Task: estimate the r2SCAN result for LuPdGe [P-62m].
Answer: decomposition energy ΔE_d (compound minus competing phases) 89 meV/atom and total density of states (TDOS) at E_F 0.31 per eV per atom

Task: estimate the r2SCAN+rVV10, averaged at 300 K result for K5AgBi2 intermetallic [R-3m].
Answer: average hole effective mass 2.29 mₑ

Q: What does r2SCAN+rVV10 give for L12 Pt3Sn [Pm-3m]?
A: The V/N is 16 A^3/atom.
In experiments on it, the volume is 16.00 Å³/atom (diffraction).

Task: estimate the LDA result for the lanthanum ruthenium boride LaRu3B2 [P6/mmm].
Answer: electronic density of states near the Fermi level (within about 0.4 eV) 0.731 states/eV per atom

Q: What does r2SCAN give for CuCaSF [P4/nmm]?
A: The formation enthalpy is -2.3 eV per atom.

Q: What does r2SCAN give for ordered In0.5Al0.5N [Pna21]?
A: The clamped-ion permittivity ε_∞ computed with the r2SCAN functional is 5.50.

Q: What does HSE06 give for the barium cadmium arsenide Ba2CdAs2 [Cmc21]?
A: The computed VBM–CBM gap is 1.0 eV.

Task: estimate the r2SCAN result for Cs2GeTe3O12 [R-3m].
Answer: mass density 5.95 g cm⁻³, decomposition energy ΔE_d (compound minus competing phases) -69 meV/atom and E_coh 3.99 eV per atom

Q: What does r2SCAN give for the zirconium mercury carbide Zr2HgC [P63/mmc]?
A: The magnetization M is 0.0 Bohr magnetons per atom.

Q: What does r2SCAN+U give for the lithium manganese vanadium fluoride Li2MnVF6 [R3]?
A: The magnetic energy difference ΔE = E_other − E_FM (lowest-energy other order) is -44 meV per magnetic atom.

Task: estimate the PBEsol result for B2AsSb [P-4m2] (+3.6% biaxial strain in the (001) plane).
Answer: computed smallest valence-to-conduction band gap at the same k-point 0.398 eV

Task: estimate the PBEsol result for the niobium iron ruthenium antimonide Nb2FeRuSb2 [P-4m2].
Answer: incompressibility 184 GPa

Task: estimate the PBEsol result for TaRuCo2 intermetallic [P4/mmm].
Answer: V/N 13 A^3/atom

Q: What does r2SCAN give for Fe6PtGa [Fm-3m]?
A: The formation enthalpy is -0.1 eV per atom.

Task: estimate the r2SCAN with spin-orbit coupling result for Na2GeB3 [R-3m] (temperature: 300, doping: 20).
Answer: electron conductivity effective mass m*_c (n = 10²⁰ cm⁻³, T = 300 K) 0.61 mₑ, maximum n-type power factor at room temperature (τ = 10 fs) 15.4 μW/(cm K²), peak thermoelectric power factor (PF) for electrons along the most favorable axis at room temperature with a constant relaxation time of 10 fs 20.2 μW/(cm K²), inertial (conductivity) effective mass at room temperature with 10²⁰ holes/cm³ 0.82 mₑ, peak thermoelectric power factor (PF) for holes at room temperature with a constant relaxation time of 10 fs 26.8 μW/(cm K²) and p-type PF_max (best axis, 300 K, τ = 10 fs) 27.2 μW/(cm K²)

Q: What does PBE give for Y2DyO4Cl [P4/mmm]?
A: The magnetization M is 0.6 Bohr magnetons per atom.

Task: estimate the a calculation of effective masses (r2SCAN on HSE06's structure, without spin-orbit coupling) result for chalcopyrite In0.5Al0.5As.
Answer: average hole effective mass 0.49 mₑ, DOS effective mass of electrons m_de 0.09 mₑ, effective electron mass m_n* in the direction of lowest mass 0.09 mₑ, electron effective mass in the heaviest direction 0.09 mₑ, energy separation to the next conduction band at the CBM 0.56 eV and valence-band DOS effective mass 1.16 mₑ

Q: What does LDA give for a sheet of Ta2PdS6 [C2/m] (1 layer)?
A: The cleavage energy is 0.3 J/m².

Q: What does PBEsol give for fluorite-type PtGa2 [Fm-3m] (+2% biaxial strain in the (110) plane, other dimensions held) (remark: doubtful)?
A: The energy difference ΔE with respect to the unstrained lattice is 11.72 meV/atom.

Task: estimate the r2SCAN+D3(BJ) result for NbWMo2S8 [Pmm2] (+1.5% shear strain between [100] and [001]).
Answer: average nearest-neighbor distance 2.406 Å, shortest W nearest-neighbour distance 2.404 Å and longest W bond length in the first coordination shell 2.417 Å

Q: What does r2SCAN+rVV10 give for the thallium lanthanum cadmium selenide TlLaCd2Se4 [R-3m]?
A: The magnetization M is 0.0 Bohr magnetons per atom.

Task: estimate the PBE+D3(BJ) result for a 2D sheet of ordered WSe0.25Te1.75 [Pm] (1 layer).
Answer: cleavage energy 0.6 J/m²

Task: estimate the r2SCAN result for PuBa2PoO6 [C2/m].
Answer: magnetization M 0.0 Bohr magnetons per atom

Task: estimate the r2SCAN result for the lithium manganese germanide LiMn8Ge3 [Cmcm].
Answer: mass density 6.58 g cm⁻³, E_coh 3.38 eV per atom and total density of states (TDOS) at E_F 0.57 per eV per atom

Q: What does vdW-DF-cx give for GaInNSb [R3m]?
A: The electronic density of states near the Fermi level (within about 0.2 eV) is 0.209 states/eV per atom.

Q: What does r2SCAN give for MnFe2Ni9 intermetallic [P-3m1] (+3% biaxial strain in the (0001) plane)?
A: The computed VBM–CBM gap is 0.0 eV.

Task: estimate the PBEsol result for KTaS3 [Pm-3m].
Answer: electronic density of states near the Fermi level (within about 0.2 eV) 0.357 states/eV per atom

Q: What does PBEsol give for GaBP2 [P-4m2] (at 4.5 GPa)?
A: The volumetric change is -3.504 %.

Task: estimate the r2SCAN result for the lanthanum uranium oxide La6UO12 [R-3].
Answer: mass density 6.62 g cm⁻³, decomposition energy ΔE_d (compound minus competing phases) -54 meV/atom and E_coh 7.06 eV per atom

Q: What does r2SCAN, of the electrons alone, at long wavelengths give for the rubidium gold telluride RbAuTe [Pmma]?
A: The birefringence Δn is 1.074 and the refractive index (RI) is 2.488.

Task: estimate the HSE06 with spin-orbit coupling result for PtS2Cl6 [P-1].
Answer: computed VBM–CBM gap 2.9 eV

Q: What does PET-OMat-S (machine-learned potential) give for NiAs-type NiTe?
A: The lowest optical phonon frequency at Γ (imaginary shown as negative) is 97.26 cm-1.